tetragonal BaAuZn2Sn in No. 107 / DFT (r2SCAN) / absolute value of eQV_zz/h at the zinc nucleus: 2.62 MHz / highest NQR transition frequency for Zn: 0.779 MHz / main component Vzz of the EFG tensor at Sn: 11.9 ×10²¹ V/m² / quadrupole asymmetry parameter for tin: 0.00
tetragonal SrNb7O9 in No. 123 / DFT (r2SCAN) / DOS at the Fermi level: 0.23 per eV per atom
CaYCu4 in Imm2 / DFT (r2SCAN) / plasma frequency: 4.37 eV / Fermi velocity vF (rms): 4.97 ×10⁵ m/s / ρ0 × λ: 13.8 ×10⁻¹⁶ Ω m² / minimum plasma energy ħω_p: 3.83 eV / plasma frequency along the direction where it is highest: 5.23 eV / ρλ along the most favorable axis: 10.5 ×10⁻¹⁶ Ω m²
SrCa3Au4 in P4/mmm, neutral Ca vacancy (site 2 of 3), 32-atom cell / DFT (PBEsol) / DOS within ~0.4 eV of EF: 0.598 states/eV per atom
orthorhombic Eu2SnS4 in No. 55 / r2SCAN+rVV10 / V/N: 24 Å³/atom; vs experimental value: Eu2SnS4 (Pnma): volume 26.41 Å³/atom (diffraction)
rhombohedral Al5P2As2Sb in No. 160, at 3 GPa / MACE-MPA-0 (machine-learned potential) / V/N: 22 Å³/atom
amorphous Bi–Ta–Hf–O (13.1 at.% Bi, 11.1 at.% Ta, 9.4 at.% Hf and 66.3 at.% O) / r2SCAN+rVV10 (remark: a learned potential made the glass; this method failed its lab check; its conductivities tend to be low) / kAF (T = 300 K): 0.648 W m⁻¹ K⁻¹ / thermal diffusivity at 300 K: 0.286 mm²/s
cubic Fe2MnGe in No. 216 / DFT (r2SCAN) / Ge 4p electron count per atom (filled states): 3.4 / Ge 4p-band center vs. EF (occupied states): -4.61 eV
monolayer SbI3 stacked on monolayer BiOBr / r2SCAN+rVV10 / interlayer binding energy: 9.92 meV Å⁻² / vdW gap width: 3.63 angstrom / interface dipole potential step: 0.0138 eV
monoclinic TiNbVO6 in No. 8 / DFT (r2SCAN) / mass density: 4.90 g cm⁻³ / energy relative to competing phases: 2 meV per atom / cohesive energy per atom: 6.62 eV per atom
monoclinic Tl3Tb2DyTe6 in No. 12 / hybrid DFT (HSE06) (remark: 4f levels left out) / calculated bandgap: 0.9 eV
tetragonal Ni5GaP in No. 123, (100)-plane biaxial strain: +1% / DFT-LDA / DOS within ~0.2 eV of EF: 0.174 states/eV per atom / E_strain: 2.266 meV per atom / average in-plane stress (tensile positive): 3.229 GPa